First-principles data

[r2SCAN meta-GGA] cubic PtPdMgY in F-43m: ΔE_hull = 82 meV per atom, cohesive energy per atom = 4.86 eV per atom, N(EF) = 0.51 per eV per atom, γ_bare = 4.84 mJ/(mol K²), D_calc = 9.18 g/cc, ΔHf (incl. SOC) = -0.932 eV per atom
[PBEsol+DMFT] cubic InRh2Cd in Fm-3m: linear specific heat coefficient γ = 4.304 mJ/(mol K²)
[r2SCAN+U, harmonic] Mg3WO6 in R3: high-to-low edge ratio of the lowest vibrational band gap in r2SCAN with a Hubbard U correction (1 if no gap exists) = 1.19, zero-point energy (r2SCAN+U) = 74.0 meV per atom, vibrational entropy at 298 K (r2SCAN+U) = 159 J/(mol K), volumetric specific heat at 298 K from r2SCAN+U harmonic phonons = 2.88 MJ/(m³·K)
[r2SCAN+U] CaEuFeNbO6 in F-43m: ΔE_hull = 89 meV per atom, N(EF) = 0.14 per eV per atom, γ_bare = 3.3 mJ/(mol K²), D_calc = 5.88 g/cc
[r2SCAN+U] tetragonal MoMnSr2O6 in I4/m: phonon entropy at 50 K = 15 J/(mol K), phonon entropy at 100 K = 59 J/(mol K), phonon entropy at 200 K = 150 J/(mol K), phonon entropy at 298 K = 225 J/(mol K), phonon entropy at 600 K = 379 J/(mol K), phonon entropy at 1000 K = 502 J/(mol K)
[r2SCAN meta-GGA] orthorhombic Y4CS3 in Cmmm: ΔE_hull = 5 meV per atom, cohesive energy per atom = 6.06 eV per atom, N(EF) = 0.26 per eV per atom, γ_bare = 4.96 mJ/(mol K²), D_calc = 4.78 g/cc
[PET-MAD, harmonic, at constant volume, on a structure that the potential relaxed and DFT didn't] orthorhombic BeHg3S4 in Pmn21: harmonic vibrational heat capacity at T = 298 K using a machine-learning force field (MLFF) = 178.4 J/(mol K)
[r2SCAN+rVV10] PtBi2 in P31m: ΔE_hull = 51 meV per atom, cohesive energy per atom = 3.96 eV per atom, N(EF) = 0.30 per eV per atom, γ_bare = 2.13 mJ/(mol K²), D_calc = 13.05 g/cc, ΔHf (incl. SOC) = -0.161 eV per atom; vs experimental value: PtBi2 (Pa-3): Sommerfeld coefficient 2.001 mJ/(mol K²) (by relaxation calorimetry, on a single crystal); PtBi2 (pyrite, Pa-3): density 13.526 g/cm³ (298 K)
[r2SCAN meta-GGA] monoclinic UCeLi2S4 in P2/m: ΔE_hull = 45 meV per atom, cohesive energy per atom = 4.94 eV per atom, N(EF) = 0.08 per eV per atom, γ_bare = 1.52 mJ/(mol K²), D_calc = 4.89 g/cc, ΔHf (incl. SOC) = -1.879 eV per atom
[PBEsol+DMFT] tetragonal Co2NbB2 in I4/mmm: linear specific heat coefficient γ = 8.780 mJ/(mol K²)
[r2SCAN meta-GGA] Sc3Ir2Ga4 in C2/m: ΔE_hull = 33 meV per atom, cohesive energy per atom = 5.05 eV per atom, N(EF) = 0.43 per eV per atom, γ_bare = 9.18 mJ/(mol K²), D_calc = 8.65 g/cc, ΔHf (incl. SOC) = -0.863 eV per atom
[r2SCAN meta-GGA] orthorhombic GaB3P2Sb2 in Cmm2: wavenumber of the lowest-lying optical phonon at the Brillouin zone centre (negative if imaginary) = 105.3 1/cm, constant-pressure heat capacity at 300 K = 154.00 J/(mol K), S_298.15 = 158.88 J/(mol K)
[r2SCAN meta-GGA] monoclinic Fe12Er2P7 in Pm: ΔE_hull = 27 meV per atom, N(EF) = 0.48 per eV per atom, γ_bare = 23.5 mJ/(mol K²), D_calc = 7.63 g/cc, μ_net without 4f moments = 3.83 μB per formula unit
[r2SCAN meta-GGA] orthorhombic Ag2CuPt in Pmm2: ΔE_hull = 83 meV per atom, cohesive energy per atom = 3.84 eV per atom, N(EF) = 0.29 per eV per atom, γ_bare = 2.76 mJ/(mol K²), D_calc = 12.82 g/cc, ΔHf (incl. SOC) = 0.003 eV per atom
[r2SCAN meta-GGA] monoclinic ordered ZnSiSb0.5As1.5 in C2: phonon entropy at 50 K = 14.0 J/(mol K), phonon entropy at 100 K = 41.6 J/(mol K), phonon entropy at 200 K = 89.6 J/(mol K), phonon entropy at 298 K = 124.0 J/(mol K), phonon entropy at 600 K = 190.0 J/(mol K), phonon entropy at 1000 K = 240.4 J/(mol K)
[PBEsol+DMFT] monoclinic TiSc2C2 in C2/c: linear specific heat coefficient γ = 7.060 mJ/(mol K²)